rhombohedral ordered Mg<sub>0.5</sub>Cd<sub>0.5</sub>O [R3m, #160], magnesium interstitial, at the defect's most favorable μ limit by r2SCAN with HSE06 band edges (remark: further charges may be stable) → defect formation energy E^f for a mid-gap Fermi level 0.56 eV
cubic TiAu<sub>2</sub>Ga [Fm-3m, #225] by PBEsol → lowest optical-branch frequency at the BZ center (negative for an imaginary mode) 87.07 cm^-1
monoclinic Rb<sub>3</sub>NpSn<sub>2</sub>Te<sub>6</sub> [C2/m, #12] by r2SCAN+rVV10 → N(E<sub>F</sub>) with SOC 0.34 per eV per atom
rhombohedral Li<sub>4</sub>ThU<sub>3</sub>Se<sub>8</sub> [R-3m, #166] by r2SCAN → size of the spin moment per thorium atom with spin-orbit interaction included 0.17 Bohr magnetons, size of the spin moment per uranium atom with spin-orbit interaction included 2.50 Bohr magnetons
cubic Mg<sub>3</sub>NiO<sub>4</sub> [Pm-3m, #221], temp. 300 K by r2SCAN+U → median mean free path Λ of thermal energy carriers 200 nm, median v<sub>g</sub> of heat-carrying phonons 5.2 km/s, thermal-conductivity-weighted median phonon lifetime 35 ps
monoclinic Li<sub>4</sub>GaRhO<sub>6</sub> [C2, #5] by r2SCAN → E<sub>form</sub> -1.79 eV per atom
trigonal barium metaphosphate (BaP<sub>2</sub>O<sub>6</sub>) [P-31m, #162] by r2SCAN → E<sub>form</sub> -2.47 eV per atom
antiperovskite Mn<sub>3</sub>ZnN [Pm-3m, #221] by r2SCAN → cell volume per atom 12.3 A^3/atom; vs experimental value: volume = 11.88 Å³/atom (diffraction)
Au2Se [P-3m1] by HSE03 (remark: without LO-TO splitting) → highest phonon wavenumber at q = 0 (without LO–TO splitting) 130 cm^-1
tetragonal CaMgSi<sub>2</sub>As<sub>4</sub> [I-4, #82] by r2SCAN → magnetization M 0.00 μ_B/atom
Hf2FeCo2 [Immm] by r2SCAN → Co-site V<sub>zz</sub> 4.80 ×10²¹ V/m², η<sub>Q</sub>(Co) 0.39, Co NQCC (absolute value) 48.7 MHz, highest zero-field quadrupole resonance frequency of the Co nuclei 10.3 MHz
monoclinic HfTiN<sub>2</sub>Br<sub>2</sub> [P2/m, #10] by HSE06+D3(BJ) → bulk elastic modulus 66 GPa
hexagonal LaIrIn [P-62m, #189] by r2SCAN → lanthanum 5d density of states at the Fermi energy per eV per lanthanum atom 0.79, lanthanum 4f density of states at the Fermi energy per eV per lanthanum atom 0.12, iridium 5d density of states at the Fermi energy per eV per iridium atom 0.58, indium 5s density of states at the Fermi energy per eV per indium atom 0.058, indium 5p density of states at the Fermi energy per eV per indium atom 0.76
RbK2Tl3Cl6 [C2/m, no. 12] by r2SCAN+rVV10 → C<sub>44</sub> 21.9 GPa, C<sub>55</sub> 6.6 GPa, C<sub>66</sub> 4.5 GPa, C<sub>15</sub> 7.8 GPa, C<sub>25</sub> -4.5 GPa, C<sub>35</sub> -3.9 GPa
orthorhombic germanium monoxide (GeO) [Pca2<sub>1</sub>, #29], nitrogen dopant on an oxygen site by r2SCAN+rVV10 with HSE06 band edges (remark: further charges may be stable) → unpaired electron number in the q = 0 state 1, unpaired electron number in the q = -1 state 0.00
orthorhombic YPdPt [Cmcm, #63] by r2SCAN → cell volume per atom 18.9 A^3/atom
orthorhombic PaS<sub>2</sub>I [Pmmn, #59], temp. 300 K by r2SCAN+rVV10 → κ<sub>ph</sub> ∥ a 6.2 W/(m·K), b-axis lattice thermal conductivity 4.3 W/(m·K), LTC along the c-axis 0.99 W/(m·K)
trigonal InAlSbAs [P3m1, #156] by optB88-vdW → Hill shear modulus 25.23 GPa, Hill-averaged Young's modulus 64.36 GPa, elastic constant C<sub>11</sub> 85.03 GPa, elastic constant C<sub>12</sub> 34.18 GPa, elastic constant C<sub>13</sub> 22.46 GPa, elastic constant C<sub>33</sub> 102.4 GPa
AlGeO3 [P-31m] by DD-r2SCANH with spin-orbit coupling → calculated band gap 6.65 eV
RbHoS2 [R-3m] by r2SCAN+rVV10 → E<sub>form</sub> -2.18 eV per atom
orthorhombic cesium metaphosphate (CsPO<sub>3</sub>) [Pnma, #62], n-type carriers by HSE06+SOC → Seebeck coefficient at room temperature and a carrier concentration of 1e+18 cm⁻³ -398 uV/K, Seebeck coefficient at room temperature and a carrier concentration of 1e+19 cm⁻³ -208 uV/K, Seebeck coefficient at room temperature and a carrier concentration of 1e+20 cm⁻³ -66 uV/K
hexagonal UFeGa [P-62m, #189] by r2SCAN → DOS at E<sub>F</sub> 1.17 per eV per atom
monoclinic Ca<sub>2</sub>HoTaO<sub>6</sub> [P2<sub>1</sub>/c, #14] by r2SCAN → C<sub>11</sub> 255 GPa, C<sub>12</sub> 120 GPa, C<sub>13</sub> 85.6 GPa, C<sub>22</sub> 297 GPa, C<sub>23</sub> 84.8 GPa, C<sub>33</sub> 282 GPa
rhombohedral Ni<sub>2</sub>SSe<sub>2</sub> [R-3m, #166] by r2SCAN+rVV10 → average DOS within approximately ±0.2 eV of the Fermi level 0.620 states/eV per atom